Simulation summary

crystal	symmetry	system	method	remark	result	experiment
rhombohedral yttrium scandium chromium oxide (YScCr₂O₆)	R3, No. 146	-	r²SCAN+U	-	Neel temperature 34 K; mean field temperature 60 K; Curie Weiss temperature -53 K; magnon bandwidth 11 meV; fastest magnon speed 3.3 km/s; slowest magnon speed 1.5 km/s	-
tetragonal NiRhCu₆ intermetallic	P4/mmm, No. 123	-	r2SCAN	-	shear modulus 49.5 GPa; Young's modulus 136 GPa; Poisson ratio 0.38; density 9.68 g/cm³; hydrostatic bulk modulus 183 GPa; universal anisotropy index 3.7	-
orthorhombic francium copper protactinium sulfide (FrCuPaS₃)	Cmcm, No. 63	-	r²SCAN+rVV10	-	energy above hull 0.0 meV/atom; density 6.24 g/cm³; formation energy with spin-orbit coupling -1.523 eV/atom	-
tetragonal Y₄GeTe₃	I4/mmm, No. 139	-	r²SCAN+rVV10	-	mean Bader charge (Y) 1.68 e; mean Bader charge (Ge) -2.12 e; mean Bader charge (Te) -1.53 e	-
Pd2B on 4H-SiC(0001)	-	-	r2SCAN	-	interface energy 1.39 J/m²	-
TeO2	Ima2	(100) surface, 10.4 Å film	HISS	doubtful: the cells may differ in a second way, such as a distortion that only some of them made, so their differences needn't come from the stated change	calculated smallest direct gap 4.272 eV	bulk TeO2 (alpha-TeO2 (paratellurite), P41212): smallest direct gap = 3.79 eV (powder, diffuse reflectance spectroscopy)
Sn5SSe3Te	I4mm	+2% uniaxial strain along [001], other dimensions held	PBEsol	-	energy relative to the unstrained cell 2.505 meV/atom; uniaxial stress, positive in tension 1.437 GPa	-
HfTaMo2	Fm-3m	-	r2SCAN	-	lattice constant a 6.517 Å; density 13.23 g/cm³; mean distance to the nearest neighbour 2.822 Å	-